Within the Hubbard-I limit (on PBEsol, with multiplets scaled to measurement), cubic YbAg (space group #221) is found to have a f-ion oxidation state (Hubbard-I) of 2.

tetragonal Tb3Mg11Ru2 (space group #123) was studied in the Hubbard-I limit (on PBEsol, with multiplets scaled to measurement), where its f-ion oxidation state (Hubbard-I) equals 3 and its Hubbard-I charge-transfer energy ΔCT (filled bands → f shell) equals 3.8 eV.

NpIr2Ge2 (space group P4/nmm) was studied in the Hubbard-I limit (on PBEsol, with multiplets scaled as the lanthanides' are), where its f-ion oxidation state (Hubbard-I) equals 3 and its Hubbard-I charge-transfer energy ΔCT (filled bands → f shell) equals 3.6 eV.

cubic YbNi2Sn (space group #225) was studied in the Hubbard-I limit (on PBEsol, with multiplets scaled to measurement), where its f-ion oxidation state (Hubbard-I) equals 3 and its Hubbard-I charge-transfer energy ΔCT (filled bands → f shell) equals 1.0 eV.

Within the Hubbard-I limit (on PBEsol, with multiplets scaled to measurement), orthorhombic EuCN2 (space group #62) is found to have a f-ion oxidation state (Hubbard-I) of 2.

orthorhombic YbRhIn4 (space group #51) was studied in the Hubbard-I limit (on PBEsol, with multiplets scaled to measurement), where its f-ion oxidation state (Hubbard-I) equals 2.